First-principles data

r²SCAN predicts that FeCoNi2 in P42/mmc has a calculated energy band gap of 0.00 eV. r²SCAN gives the N-C pair (N_{O}–C_{O}) in monoclinic Ga2O3 a metastable (2+/3+) level relative to the valence band maximum of 1.37 eV, a metastable (+/2+) level relative to the valence band maximum of 1.60 eV, a metastable (0/+) level relative to the valence band maximum of 1.91 eV and a metastable (−/0) level relative to the valence band maximum of 1.76 eV. r2SCAN+rVV10 predicts that (Ti0.89Si0.11)O2 glass (remark: a learned potential made the glass) has a cv (harmonic, 100 K) of 0.243 kJ/(kg K), a cv (harmonic, 150 K) of 0.395 kJ/(kg K), a cv (harmonic, 200 K) of 0.518 kJ/(kg K), a cv (harmonic, 250 K) of 0.612 kJ/(kg K), a cv (harmonic, 300 K) of 0.683 kJ/(kg K) and a cv (harmonic, 400 K) of 0.778 kJ/(kg K). r²SCAN gives Fe2Pd7 in P-31m a near-Fermi-level density of states (DOS, window half-width ≈ 0.2 eV) of 0.642 states/eV per atom, a spin polarization near the Fermi level of -59.38 % and a largest local magnetic moment (spin contribution) of 3.524 Bohr magnetons. r2SCAN+rVV10 with HSE06 band edges gives Pna21 ZnCl2(010) on R-3m NaYS2(10-14) a hole barrier from the film into the substrate of -1.56 eV and an electron barrier from the substrate into the film of 0.83 eV. r²SCAN gives Zn4MnSe5 in Cm a Mn-site Vzz of -0.76 ×10²¹ V/m², an asymmetry parameter η of the Mn EFG tensor of 0.08, an absolute value of eQV_zz/h at the manganese nucleus of 6.07 MHz and a max. NQR freq. (Mn) of 1.82 MHz. r²SCAN predicts that half-Heusler MgCuSb in F-43m has an energy released on N2 uptake of 1.57 eV per molecule and a gravimetric N2 uptake in the first step of 4.5 %. HSE predicts that the neutral O interstitial in Pd5Cu5B2 in F-43m (24-atom cell, from the pure elements) (remark: doubtful: it includes the strain energy of another functional's geometry) has a defect formation energy of 0.83 eV. r2SCAN with spin–orbit coupling gives holes in CsCu2ICl2 in P21/m a Seebeck coefficient at 600 K and a carrier concentration of 1e+18 cm⁻³ of 732 μV K⁻¹, a Seebeck coefficient at 600 K and a carrier concentration of 1e+19 cm⁻³ of 534 μV K⁻¹, a Seebeck coefficient at 600 K and a carrier concentration of 1e+20 cm⁻³ of 336 μV K⁻¹ and a Seebeck coefficient at 600 K and a carrier concentration of 1e+21 cm⁻³ of 143 μV K⁻¹. Experimentally, Li2MgMn3O8 (P4332) has a net moment of 0.643 μB/atom (roughly, at 1.8 K, by magnetisation measurements, on a polycrystal). r2SCAN+U gives Li2MgMn3O8 in P4332 a saturation magnetization of 0.77 T. r2SCAN+rVV10 predicts that C13H17N3O in Cc has an energy above hull (E_hull) of 228 meV per atom, a cohesive energy of 4.68 eV/atom and a crystallographic density Dx of 1.34 g/cm^3. MACE-MPA-0 (machine-learned potential) predicts that YCo2Ge2 in I4/mmm has a cell volume per atom of 16.0 A^3/atom. r2SCAN+rVV10 with HSE06 band edges predicts that F on the O site in SnPO3F in P21/c (site 4e at 0.24 0.58 0.98) has a (−/+) level relative to the valence band maximum of 2.72 eV and a (−/+) level's depth below the conduction band minimum of 1.74 eV. r²SCAN predicts that AgBiF4 in P4/mmm has a wavenumber of the most intense Raman band of 372 cm-1, an area % of the strongest Raman peak of 74, a scattering efficiency of the strongest Raman line of 150 ×10⁻⁹ per cm per sr, a total Raman efficiency S_tot of 210 ×10⁻⁹ per cm per sr and an average electronic permittivity εel of 3.14. r²SCAN gives Cs2KRbTe2 in P-4m2 a crystallographic density Dx of 3.249 g/cm^3, a mean nearest-neighbour distance of 3.762 Å, a mean bond length at the Rb site for 4-fold coordination of 3.793 Å and a mean bond length at the K site for 4-fold coordination of 3.747 Å. G0W0 with spin-orbit coupling predicts that YIn2N3 in Cmc21 has a calculated energy band gap of 2.23 eV. HSE predicts that CaBiS2F in P4/nmm has a calculated minimum direct band gap of 1.11 eV, a calculated band gap with SOC of 0.54 eV and a calculated direct band gap with SOC of 0.54 eV. r²SCAN predicts that TiNiSi-type MnCoGe has an average on-site force constant of Mn of 104 N/m, an average on-site force constant of Co of 185 N/m and an average on-site force constant of Ge of 213 N/m. r2SCAN with HSE06 band edges predicts that a N-for-Se substitution in YCuOSe in P4/nmm (in the growth that favours it most) has a formation energy for EF in the middle of the band gap of 3.18 eV. HSE06 with spin-orbit coupling where it matters, at 300 K gives β-NaFeO2-type CdGeN2 an n-type DOS effective mass md* at the HSE06 level of 0.18 mₑ. r²SCAN gives Sr2Ca2Ni3C5 in C2/m a bare conduction-electron plasma energy Ep of 1.55 eV, a minimum unscreened ħω_p over polarizations of 0.94 eV, an energy of the lowest plasmon mode of 11.39 eV, a percentage of solar radiation absorbed by an opaque slab of 63 %, a luminous transmittance of a 10 nm thick film of 45 % and a hyperbolic window width of 0.00 eV. r2SCAN+rVV10 with HSE06 band edges gives the Na2PtO2 (011) (Immm)/Al2O3 (01-12) (R-3c) interface a hole barrier from the film into the substrate of 2.97 eV and an electron barrier from the substrate into the film of -2.04 eV. r²SCAN predicts that CuZnF5 in C2/c has an elastic constant C46 of -6.5 GPa. r2SCAN with spin–orbit coupling gives KLiZnSe2 in I-4m2 a spin splitting of the valence band of 0.00 meV, a spin splitting of the conduction band of 0.00 meV and a k-linear conduction-band spin-splitting coefficient of 0.06 eV Å.